Computed values

With PET-OMat-S (machine-learned potential), we obtain for TiWAlC (P63mc) a volume of 13.5 Å³ per atom.
Calculations on HfNbCN (I4_1md) with PET-OMat-S (machine-learned potential) yield a volume of 11.7 Å³ per atom.
Calculations on LaMnNS (P4/nmm) with r²SCAN+rVV10 yield a volume of 19.6 Å³ per atom.
With r²SCAN+rVV10, we obtain for MgMn2As2 (P-3m1) a volume of 19.3 Å³ per atom.
With DFT (r2SCAN), we obtain for Ba2Mg17 (R-3m) a volume of 26.6 Å³ per atom.
With DFT (r2SCAN), we obtain for Ba3SiO3 (Cmce) a volume of 21.8 Å³ per atom.
With r²SCAN+rVV10, we obtain for TlLuSe2 (R-3m) a volume of 27.6 Å³ per atom.
With r²SCAN+U+rVV10, we obtain for MgFeOCl3 (P2_1/m) a volume of 19.6 Å³ per atom.
Calculations on Ca2Ni(CN2)N (Pmmm) with r²SCAN+rVV10 yield a volume of 13.7 Å³ per atom.
With vdW-DF3-opt2, we obtain for 4Hb-TaS2 (P6_3/mmc) a volume of 18.8 Å³ per atom. When TaS2 (Fmm2) is measured, the volume is 35.06 Å³/atom (diffraction).
Calculations on rutile SnO2 (P4_2/mnm) with DFT-PBEsol yield a volume of 12.2 Å³ per atom. When SnO2 (P42/mnm) is measured, the volume is 11.92 Å³/atom (diffraction).
Calculations on AlBAs2 (P-4m2) with PBE+D4 yield a volume of 17.9 Å³ per atom.
Calculations on hexagonal graphite (C) with DFT (LDA) yield a volume of 8.6 Å³ per atom. In the lab, C (P63/mmc) shows a volume of 8.82 Å³/atom (diffraction).
With r²SCAN+rVV10, we obtain for Ba2TeSe3 (C2) a volume of 32.9 Å³ per atom.
Calculations on NbP (P-6m2) with DFT-PBEsol yield a volume of 15.6 Å³ per atom.
With PBE+D3(BJ), we obtain for beta-Sn (I41/amd) (-1% biaxial strain in the (001) plane) a volume of 26.7 Å³ per atom. When unstrained Sn (I41/amd) is measured, the volume is 27.05 Å³/atom (diffraction).
With r²SCAN+U, we obtain for ordered Sr0.5Ca0.5FeO3 (Fm-3m) a volume of 11.1 Å³ per atom.
Calculations on TiNb2Sn (P4_2/mmc) with DFT (r2SCAN) yield a volume of 18.5 Å³ per atom.
Calculations on Co2NiB (Pnma) with DFT-PBE yield a volume of 9.4 Å³ per atom.
Calculations on HfNiGe (F-43m) with DFT-PBEsol yield a volume of 16.1 Å³ per atom.
Calculations on ZrRhBi (F-43m) with r²SCAN+D4 yield a volume of 21.7 Å³ per atom.
Calculations on rock-salt YSb (Fm-3m) with DFT-PBE yield a volume of 29.7 Å³ per atom. Experimentally, it has a volume of 29.28 Å³/atom (diffraction).
With r²SCAN+U, we obtain for Li2CoF5 (C2/m) a volume of 11.0 Å³ per atom.
Calculations on Ti2H3 (Pn-3m) with DFT-PBE yield a volume of 8.4 Å³ per atom.